1. wurtzite GaP, +1.5% biaxial strain parallel to (10-10): DFT (LDA) mean atomic volume 20.1 Å3/atom [observed: unstrained GaP (F-43m): volume = 20.24 Å³/atom (diffraction)]
2. Hf3RhZn2 [P4/mmm, No. 123]: DFT-r2SCAN lightness in the CIE L*a*b* color space 81, redness (a*) 0.00, CIELAB yellow-blue coordinate b* 7, metric chroma C*ab 7
3. Cu2HgSnS4 [I-42m, No. 121]: DFT-r2SCAN electronic density of states at the Fermi level N(EF) 0.003 per eV per atom
4. MoCo2Al [Fm-3m], spins parallel: DFT (LDA) (remark: doubtful) mean atomic volume 12.0 Å3/atom
5. HgCd2O3 [Imm2]: r2SCAN + SOC (remark: The undoped crystal's own electrons and holes change the coefficient by 10 μV/K or more up to 10²⁰ per cm³ at 300 K, up to 10²⁰ at 600 K and up to 10²¹ at 900 K, and the second set's often at heavier doping and lower temperature too. Those values, of which some even have their sign reversed, hang on the gap, and on giving electrons and holes the same relaxation time. r2SCAN usually makes a gap too narrow. HSE06 gives these bands a gap of 0.29 eV) intrinsic electrical conductivity in the a direction divided by the relaxation time at 300 K 0.90 ×10¹⁸ per Ω m s, intrinsic electrical conductivity in the a direction divided by the relaxation time at 600 K 3.5 ×10¹⁸ per Ω m s, intrinsic electrical conductivity in the a direction divided by the relaxation time at 900 K 6.9 ×10¹⁸ per Ω m s, σbb/τ at zero doping and T = 300 K 0.90 ×10¹⁸ per Ω m s, σbb/τ at zero doping and T = 600 K 3.5 ×10¹⁸ per Ω m s, σbb/τ at zero doping and T = 900 K 6.7 ×10¹⁸ per Ω m s
6. glassy tin gallium indium oxide (Ga/(Sn+Ga+In) = 0.25, In/(Sn+Ga+In) = 0.22): r2SCAN+rVV10 (remark: a learned potential made the glass) harmonic vibrational heat capacity per unit mass at 100 K 0.165 J/g·K, harmonic vibrational heat capacity per unit mass at 150 K 0.246 J/g·K, harmonic vibrational heat capacity per unit mass at 200 K 0.308 J/g·K, harmonic vibrational heat capacity per unit mass at 250 K 0.356 J/g·K, harmonic vibrational heat capacity per unit mass at 300 K 0.390 J/g·K, harmonic vibrational heat capacity per unit mass at 400 K 0.435 J/g·K
7. Cd2HgSe2Te [Imm2]: DFT-r2SCAN hole effective mass (harmonic mean over directions) 0.107 m0
8. Ba3MgPtO6 [R-3c, No. 167]: r2SCAN + SOC valence-band spin-splitting energy 0.00 meV, k-linear spin-splitting coefficient of the valence band 0.00 eV Å, energy separation of the spin-split conduction bands 0.00 meV, spin-splitting strength α in the conduction band 0.00 eV Å
9. Ti4O5 [I4/m]: r2SCAN+U distance between the nearest titanium and oxygen atoms 2.04 Å
10. Rb6MnCl8 [Fm-3m, No. 225]: DFT-HSE06 highest Mn on-site moment magnitude within atom-centered spheres 4.55 Bohr magnetons
11. W2Fe3Al2 [R3m, No. 160], Ru substitutional on Fe (site 3 of 3), sublattice concentration 1/12: DFT-PBEsol energy of substitution 0.11 eV
12. Sn2PO4 [C2]: r2SCAN+rVV10 (remark: elastically unstable) crystallographic density Dx 4.39 g/cc
13. Zn3TeS2 [Cc, No. 9], N substitutional on Te, Δμ at the growth limit of lowest defect ΔHf: r2SCAN with HSE06 band edges E_f(q = 0, EF = E_VBM) 2.90 eV, E_f(q = -1, EF = E_VBM) 2.98 eV
14. MgCrN2 [P63/mmc]: DFT-r2SCAN mean force-constant self-term for Mg 207 N/m, mean force-constant self-term for Cr 432 N/m, mean force-constant self-term for N 295 N/m
15. TiWC2 [P63/mmc, No. 194]: DFT-r2SCAN shear modulus of elasticity 243 GPa, modulus of elasticity 585 GPa
16. Ba2SrTeO6 [C2/m, No. 12], at T = 300 K: DFT-r2SCAN 50% thermal conductivity accumulation frequency 105 cm^-1, 90% thermal conductivity accumulation frequency 414 cm^-1
17. RaVSeS2 [Amm2]: r2SCAN+rVV10 vanadium electric field gradient (Vzz) -0.92 ×10²¹ V/m², electric field gradient asymmetry η at the vanadium nucleus 0.82, absolute value of eQV_zz/h at the vanadium nucleus 1.15 MHz, highest zero-field quadrupole resonance frequency of the V nuclei 0.229 MHz, selenium electric field gradient (Vzz) -9.76 ×10²¹ V/m², electric field gradient asymmetry η at the selenium nucleus 0.44
18. glassy ZrGeHfOx (Zr:Ge:Hf = 90:5:5): r2SCAN+rVV10 (remark: a learned potential made the glass; this method failed its lab check; its conductivities tend to be low) kAF (T = 600 K) 1.23 W/(m K)
19. amorphous SiO2/largely crystalline HfO2 with a mixed oxide layer of 75% Nb and 25% Ga: r2SCAN with HSE06's opening (remark: a learned potential made the glass) calculated band gap of the slab 4.216 eV
20. La4TeS3 [P63/mmc]: r2SCAN+rVV10 (remark: metallic, and in good metals electrons carry most of the heat) B/G 1.98, longitudinal speed of sound 4.71 km s⁻¹, transverse acoustic velocity 2.59 km s⁻¹, average elastic wave velocity vm 2.89 km s⁻¹, ΘD 286 K, minimum lattice thermal conductivity κ_min 0.61 W/(m K)
21. Sr2Pt3Ga5 [Ibam, No. 72]: DFT-r2SCAN absorptive part of the interband relative permittivity at 0.5 eV 82, absorptive part of the interband relative permittivity at 0.75 eV 49, absorptive part of the interband relative permittivity at 1 eV 36, absorptive part of the interband relative permittivity at 1.25 eV 29, absorptive part of the interband relative permittivity at 1.5 eV 24, absorptive part of the interband relative permittivity at 2 eV 15
22. (0001) LaRu3Si2 surface [P6/mmm, No. 191], terminated by 3 Ru, with LaSi2 beneath and, on the other side, LaSi2-terminated, with 3 Ru beneath: DFT-r2SCAN mean surface energy γ 2.40 J/m2, mean direction-averaged surface stress (tensile positive) 2.9 N/m
23. Ba8IrAu2Zn [P2/m, No. 10], Ir-193 Moessbauer spectrometry: DFT-r2SCAN Ir isomer shift δ (vs. Ir metal) 3.16 mm/s
24. YSc2Zn2 [Cmcm, No. 63]: DFT-r2SCAN free-carrier plasma frequency 2.91 eV, vF,rms 2.71 ×10⁵ m/s, ρλ 17.2 ×10⁻¹⁶ Ω m², ωp,min 2.22 eV, maximum plasma energy ħω_p 3.49 eV, resistivity–mean free path product along the best axis 13.1 ×10⁻¹⁶ Ω m²